{"compound": "ordered Hf0.5Ti3.5CN", "space_group": "Pmm2, orthorhombic", "system": "silicon dopant on a carbon site (Si_C) (site 2 of 2), 1/8 substitution", "method": "LDA", "electronic density of states near the Fermi level (within about 0.4 eV) [states/eV per atom]": 0.607}
{"compound": "HfPtCuZn", "space_group": "F-43m, cubic", "method": "r²SCAN", "nearest-neighbour bond length d(Hf–Cu) [Å]": 2.72, "nearest-neighbour bond length d(Hf–Pt) [Å]": 2.72, "nearest-neighbour bond length d(Pt–Zn) [Å]": 2.72}
{"compound": "ordered CdTe0.5Se0.25S0.25", "space_group": "I-42m, tetragonal", "method": "r²SCAN+rVV10", "shear modulus G [GPa]": 14.0, "Young modulus [GPa]": 38.4, "Poisson ratio": 0.37, "ρ [g/cm3]": 5.56, "incompressibility K [GPa]": 49.5, "universal anisotropy": 1.0}
{"compound": "chalcopyrite AgAlSe2", "space_group": "I-42d, tetragonal", "system": "ε_[110] = +0.8%, uniaxial", "method": "HSE", "cell volume per atom [Å3/atom]": 24.8, "measured": "unstrained AgAlSe2 (I-42d): volume = 23.83 Å³/atom (diffraction)"}
{"compound": "SrCa2Sc6O12", "space_group": "P-3, trigonal", "method": "r²SCAN", "shear modulus G [GPa]": 85.9, "Young modulus [GPa]": 218, "Poisson ratio": 0.27, "ρ [g/cm3]": 4.11, "incompressibility K [GPa]": 158, "universal anisotropy": 0.12}
{"compound": "diamond (C)", "system": "boron–oxygen defect pair (B_C–O_C)", "method": "HSE", "pairing energy (B_C′ + O_C^{••} -> (B_C–O_C)^{•}, > 0 is attractive) [eV]": 3.79, "pairing energy (B_C′ + O_C^{•} -> (B_C–O_C)^{×}, > 0 is attractive) [eV]": 2.84, "pairing energy (B_C′ + O_C^{×} -> (B_C–O_C)′, > 0 is attractive) [eV]": 1.41, "pairing energy (B_C′ + O_C′ -> (B_C–O_C)′′, > 0 is attractive) [eV]": 0.54}
{"compound": "BaPt2Sb2", "space_group": "C2/m, monoclinic", "method": "r²SCAN", "main component Vzz of the EFG tensor at Ba [×10²¹ V/m²]": -2.91, "electric field gradient asymmetry η at the barium nucleus": 0.71, "unsigned quadrupole coupling constant (QCC) of Ba [MHz]": 16.6, "maximum barium nuclear quadrupole resonance (NQR) frequency [MHz]": 8.97}
{"compound": "BiSbIn2S6", "space_group": "Pm, monoclinic", "method": "PET-OMat-S (machine-learned potential)", "E_f [eV/atom]": -0.42}
{"compound": "TmAlB4", "space_group": "Pbam, orthorhombic", "method": "r²SCAN", "E_f [eV/atom]": -0.57}
{"compound": "HfO2", "space_group": "Pca21", "system": "La on Hf's site next to Ta on Hf's site", "method": "HSE", "remark": "some electrons of La_Hf–Ta_Hf(-6) may be the host's own; La_Hf–Ta_Hf(-6) may not be converged; shallow levels aren't counted", "most negative stable charge state [e]": -6}
{"compound": "Y3InO6", "space_group": "Cmc21, orthorhombic", "system": "for T = 300 K", "method": "r²SCAN", "a-axis lattice thermal conductivity [W m⁻¹ K⁻¹]": 3.0, "lattice thermal conductivity along the b axis [W m⁻¹ K⁻¹]": 3.1, "LTC along the c-axis [W m⁻¹ K⁻¹]": 4.7}
{"compound": "LaZn2PN4", "space_group": "I-42m, tetragonal", "method": "r²SCAN", "B/G": 2.08, "longitudinal wave speed cL [km/s]": 6.62, "S-wave velocity VS [km/s]": 3.58, "average elastic wave velocity vm [km/s]": 4.00, "Debye temperature θD [K]": 521, "minimum lattice contribution to the thermal conductivity [W m⁻¹ K⁻¹]": 1.5}
{"compound": "TaFeCoPb", "space_group": "F-43m, cubic", "method": "HSE", "theoretical E_gap [eV]": 0.00}
{"compound": "MnPtO4", "space_group": "P21/c", "method": "r²SCAN+U", "average manganese spin moment with its induced spin polarisation included [Bohr magnetons]": 3}
{"compound": "Ru2C", "space_group": "Pnnm", "method": "MACE-MPA-0 (machine-learned potential)", "remark": "doubtful: it relaxed to a cell whose proportions differ from the given one's by over 8%", "lowest optical phonon frequency at Γ (imaginary shown as negative) [cm^-1]": 78.68}
{"compound": "Cu2PtAl", "space_group": "I-4m2", "method": "r²SCAN", "interband part of Im ε(ω) at a photon energy of 0.5 eV": 40, "interband part of Im ε(ω) at a photon energy of 0.75 eV": 37, "interband part of Im ε(ω) at a photon energy of 1 eV": 33, "interband part of Im ε(ω) at a photon energy of 1.25 eV": 19, "interband part of Im ε(ω) at a photon energy of 1.5 eV": 16, "interband part of Im ε(ω) at a photon energy of 2 eV": 12}